With r2SCAN with HSE06 band edges, we obtain for an O vacancy in Ge1 O6 Sr1 Te1 [P312] (remark: further charges may be stable) a zero phonon line (electron capture at charge +1) of 2.67 eV, a relaxation energy (electron capture at charge +1) of 1.39 eV, a mean phonon energy (electron capture at charge +1) of 56 meV, a lower bound on the Huang Rhys factor (electron capture at charge +1) of 24.6, a classical barrier to nonradiative capture (electron capture at charge +1) of 0.30 eV and an emission peak if radiative (electron capture at charge +1) of 1.28 eV.

With DFT (r2SCAN), we obtain for Cu2 Ge1 Ni3 [Cmmm] a width of hyperbolic range of 0.00 eV and a mean interband ε2 from 800 to 2500 nm of 37.

Calculations on Hf2 Ni3 Rh3 [Pmmm] with DFT (r2SCAN) yield a states at Fermi level with spin-orbit coupling of 0.43 per eV per atom and a cohesive energy with spin-orbit coupling of 5.84 eV/atom.

Experimentally, ZnSe (F-43m) has a bulk modulus of 64.9 GPa (polycrystal, ultrasonic pulse-echo overlap). With r2SCAN+D3, we obtain for zincblende zinc selenide a bulk modulus of 68 GPa.

With r2SCAN+rVV10 with HSE06 band edges, we obtain for Fm-3m VN(100) on P4/nmm SnO(001) (remark: this method failed a lab check: a barrier's change between two metals on one substrate) an electron barrier of -0.21 eV and a hole barrier of 0.45 eV.

Calculations on α-ThSiO4 (110) covered by orthorhombic Sr2Si (100) with r2SCAN+rVV10 yield a work of separation of 0.89 J/m², a shortest distance across of 2.39 Å and an interface dipole of -0.97 eV.

Calculations on YPt2GaGe [P4/nmm] with DFT (r2SCAN) yield a volume of 18 Å³/atom.

With DFT (r2SCAN), we obtain for La2ScPt7P3 [I-4m2] a resistivity times mean free path along worst axis of 63.3 ×10⁻¹⁶ Ω m².

Calculations on the (111) surface of CrB [Cmcm] (ending in B over Cr) with DFT (r2SCAN) yield a surface energy of 2.8 J/m2.

Calculations on Co2Ni [Pnma] with DFT (r2SCAN) yield a volume of 11 Å³/atom.

With r2SCAN+rVV10, we obtain for Zr(SO4)2·4H2O [Fddd] an electron mass (along a) of 4.3 m_e and an electron mass (along b) of 5.0 m_e.

With LAK, we obtain for wurtzite indium arsenide (uniaxially strained by +1.6% along [0001]) an energy relative to the unstrained cell of 2.391 meV/atom and a uniaxial stress, positive in tension of 1.619 GPa.

Calculations on Be on Ga's site next to Be on Ga's site in wurtzite GaN [P63mc] with hybrid DFT (HSE06) yield a binding energy (positive if they attract) (Fermi level at mid-gap) of -0.54 eV, a binding energy (positive if they attract) (Fermi level at the conduction band's bottom) of -0.54 eV and a binding energy (positive if they attract) (between neutral defects) of 0.43 eV.

With r2SCAN+rVV10, we obtain for C12H19N3O4 [Pc] an electrons per atom (filled shells, N 2p) of 3.2 and a band centre from the valence band top (filled shells, N 2p) of -7.13 eV.

With DFT (r2SCAN), we obtain for a (110)-oriented surface of O4 Sn2 Ti1 [P4_2/mbc] a surface energy of 0.3 J/m2.

Calculations on Ce1 Li3 Se6 Y2 [C2/m] with DFT (r2SCAN) yield a mean Bader charge (Li) of 0.91 e, a mean Bader charge (Ce) of 1.79 e, a mean Bader charge (Y) of 1.96 e and a mean Bader charge (Se) of -1.41 e.

Calculations on Ga1 Mg3 Rh1 [Cmcm] with DFT (r2SCAN) yield a states at the Fermi level per eV per atom of its element (Rh 4d) of 0.26, a states at the Fermi level per eV per atom of its element (Ga 4s) of 0.029 and a states at the Fermi level per eV per atom of its element (Ga 4p) of 0.48.

Calculations on As1 Ca1 Pd1 [P6_3/mmc] with DFT (r2SCAN) yield a states at the Fermi level of 0.77 per eV per atom.

With DFT (r2SCAN), we obtain for Fe1 La1 O6 Ru1 Sr1 [Pc] a density of 6.54 g/cm³, an energy above competing phases of 0 meV/atom and a cohesive energy of 5.79 eV/atom.

Calculations on Li1 Rb2 S4 U1 [P2/m] with r2SCAN+rVV10 yield an energy above hull of 31 meV/atom, a cohesive energy of 4.27 eV/atom, a density of 4.36 g/cm³ and a formation energy with spin-orbit coupling of -1.579 eV/atom.

Calculations on a (113)-oriented surface of Pt5 Si1 Y1 [P4/mmm] with DFT (r2SCAN) yield a work function of 4.9 eV.

Calculations on Ba vacancy in BaPdTeO6 [P312] (in equilibrium with the phases into which the crystal would decompose) with r2SCAN with HSE06 band edges yield a formation energy with Fermi level in mid gap of 3.58 eV.

Calculations on Sr substituting for Y in LaYAgZn [P4mm] (1 in 8) with DFT (r2SCAN) yield a density of states within about 0.4 eV of the Fermi level of 0.834 states/eV per atom.

Calculations on Cs1 Pd1 Te1 [C2/m] with r2SCAN+rVV10 yield a unscreened plasma energy of free electrons of 2.82 eV, a least unscreened plasma energy over polarisations of 0.19 eV, a lowest plasmon of 2.11 eV, a width of clear window above plasmon of 0.00 eV, a sunlight absorbed by an opaque piece of 70 % and a daylight through a 10 nm film of 83 %.